Compound; Space group; Case; Method; Remark; Result; lab value
CsFeP₂O₇; P2₁/c, No. 14; -; HSE06; -; computed direct band gap 3.95 eV; -
Sb₂TeSe₂; R3m, No. 160; N_{Se}, 3a site at x = 0, y = 0, z = 0.83, growth conditions giving the lowest defect formation energy; r2SCAN+rVV10 with HSE06 band edges; -; "E_f(q = 0, EF = E_VBM) 2.77 eV; E_f(q = -1, EF = E_VBM) 2.77 eV"; -
Ba deposited on CdSe(0001̄); -; -; r2SCAN with HSE06 band edges; "this method failed a lab check: a barrier's change between two contacts on one III–V crystal; this method failed a lab check: a barrier's change between two nitrides or other such compounds on Si or Ge"; "n-type Schottky barrier height -0.78 eV; p-type Schottky barrier height 2.19 eV"; -
Ruddlesden–Popper K₂SrTa₂O₇; -; neutral v_{O} (site 3 of 3), supercell of 24 atoms; LAK; -; "total magnetic moment per cell 0.038 μ_B; largest local magnetic moment (spin contribution) 0.020 μ_B"; -
In₄NPAs₂; Pmm2, No. 25; neutral P_{As}, supercell of 32 atoms; M11; doubtful: the run may have ended in a false, metastable or unconverged electronic or spin state; computed energy gap between occupied and unoccupied states 0.000 eV; -
Ba₃Mg₂Zn₄; C2/m, No. 12; -; r²SCAN; -; ρλ along the worst axis 64.9 ×10⁻¹⁶ Ω m²; -
vendidaite (Al₂(SO₄)(OH)₃Cl·6H₂O); -; -; r2SCAN+rVV10; -; bulk modulus 47 GPa; -
ScGaHfO₅; P1̄, No. 2; -; r2SCAN+rVV10; -; magnetic moment 0.00 μB per atom; -
cubic GaP(110)/cubic AlP(110); -; -; r2SCAN+rVV10; -; "interfacial work of separation 2.21 J/m^2; minimum atom–atom distance between film and substrate 2.36 Å; dipole potential step across the interface 0.141 eV"; -
CaSiO₃(102̄) surface; P2₁/c, No. 14; -; G0W0@r2SCAN, with the vacuum from r2SCAN; -; "E_vac − E_VBM at the G0W0 level 8.30 eV; depth of the G0W0 quasiparticle conduction band edge below the vacuum level 0.21 eV"; -
Nb₂VO₆; P4₂/mnm, No. 136; -; r2SCAN+U; -; "V quadrupolar coupling constant CQ (absolute value) 0.748 MHz; frequency of the uppermost V NQR line 0.152 MHz"; -
AuAsS; Pca2₁, No. 29; -; HSE06; -; computed bandgap energy 0.85 eV; -
beta-Ga₂O₃; C2/m, No. 12; S_{O}–Fe_{Ga}; PBE0; "Fe_Ga–S_O(+5) may not be converged; Fe_Ga–S_O(+4) may not be converged; the host may rearrange around Fe_Ga–S_O(+5)"; E(5+/4+) - E_VBM 1.21 eV; -
Hf₃CoNi₂Al₃; P6̄2m, No. 189; -; r²SCAN; -; "intraband plasma frequency 3.42 eV; Fermi-surface rms average of vF 3.63 ×10⁵ m/s; figure of merit ρ0λ 15.7 ×10⁻¹⁶ Ω m²; minimum plasma energy ħω_p 2.00 eV; largest intraband plasma frequency 5.20 eV; ρ0λ along the best axis 6.89 ×10⁻¹⁶ Ω m²"; -
SiO₂; C2/m, No. 12; -; HSE06; -; "computed direct band gap 7.35 eV; computed SOC-corrected band gap 7.35 eV"; "SiO2 (P42/mnm): optical gap 8.75 eV (single crystal, 290 K, optical absorption threshold); SiO2 (amorphous, fused silica): band gap 9.0 eV (298 K)"
Nb₂SnC MAX phase; P6₃/mmc, No. 194; -; HSE06; -; "second-order elastic constant C33 289 GPa; second-order elastic constant C44 118 GPa; second-order elastic constant C66 88.6 GPa"; -
Sc₂Mg; I4/mmm, No. 139; -; r²SCAN; -; electron count per formula unit in the interstitial region 0.49; -
amorphous Mg0.6Si0.4O1.02N0.25 on GaN; -; -; r2SCAN with hybrid band edges; a learned potential made the glass; valence band offset (GaN relative to Mg₀.₆Si₀.₄O₁.₀₂N₀.₂₅) 0.262 eV; -
K7Ta(SO4)6; R-3; -; r²SCAN; without LO-TO splitting; top zone-centre optical mode 1260 cm^-1; -
Nb₅Bi; C2/m, No. 12; elements: metals; r²SCAN; -; minimum site-exchange energy of two unlike atoms -0.39 eV; -
SrMg(SO₄)₂; R3̄, No. 148; at a temperature of 300 K; r²SCAN; -; "frequency at 50% cumulative lattice thermal conductivity for 100 nm grains 88 cm^-1; frequency at 90% cumulative lattice thermal conductivity for 100 nm grains 235 cm^-1"; -
BiCuPtS₃; P2₁2₁2₁, No. 19; Biᵢ, in the growth regime where the defect forms most readily; r2SCAN with HSE06 band edges; further charges may be stable; E_f(q = 0, EF = E_VBM) 3.26 eV; -
junction between Ba₀.₅Pb₀.₅SnO₃ and SrSnO₃, pseudomorphic on SrSnO₃(001); -; -; a dielectric-dependent hybrid with spin–orbit coupling; this method failed a lab check: barrier for electrons; conduction band offset (SrSnO₃ relative to Ba₀.₅Pb₀.₅SnO₃) 0.547 eV; -
NaPrTe2; Fd-3m; N on Te's site; r2SCAN+rVV10 with HSE06 band edges; 4f levels left out; "E(0/-) - E_VBM 0.05 eV; E_CBM - E(0/-) 1.58 eV"; -
In₄NAs₃; Amm2, No. 38; biaxial ε∥ = -2.25%, (001) plane; HSEsol; -; V/N 23.6 Å³ per atom; -
YMgCo; C2/m, No. 12; -; r²SCAN; -; mean Co spin moment together with the spin it induces in its surroundings 0.89 μ_B; -
olivine Mg₂GeO₄(100) surface; -; Mg-terminated, with 2 O beneath; r²SCAN; -; computed surface electronic gap 4.25 eV; -
Co₂PaO₄; Imma, No. 74; -; r2SCAN+U; -; saturation magnetization 0.73 T; -
R3m MoS2(0001) on P4mm BaTiO3(100); -; -; r2SCAN+rVV10 with HSE06 band edges; -; "valence band offset (MoS₂ relative to BaTiO₃) 1.40 eV; conduction band offset (MoS₂ relative to BaTiO₃) -0.47 eV"; -
monoclinic InNbO₄(010)/orthorhombic MgTi₂O₅(110); -; -; r2SCAN+rVV10; -; "interfacial work of separation 1.43 J/m^2; minimum atom–atom distance between film and substrate 2.03 Å; dipole potential step across the interface -0.175 eV"; -
MnRuAl₁₂; Amm2, No. 38; -; r²SCAN; -; "nearest-neighbour Mn–Al distance 2.44 Å; nearest-neighbour Ru–Al distance 2.48 Å"; -
SrZrBi; P4/nmm, No. 129; -; r2SCAN+rVV10; -; "4d orbital population per Zr atom (occupied states) 3.2; mean energy of the filled zirconium 4d states measured from the Fermi level -1.22 eV; 6s orbital population per Bi atom (occupied states) 1.7; mean energy of the filled bismuth 6s states measured from the Fermi level -11.27 eV; 6p orbital population per Bi atom (occupied states) 4.3; mean energy of the filled bismuth 6p states measured from the Fermi level -2.87 eV"; -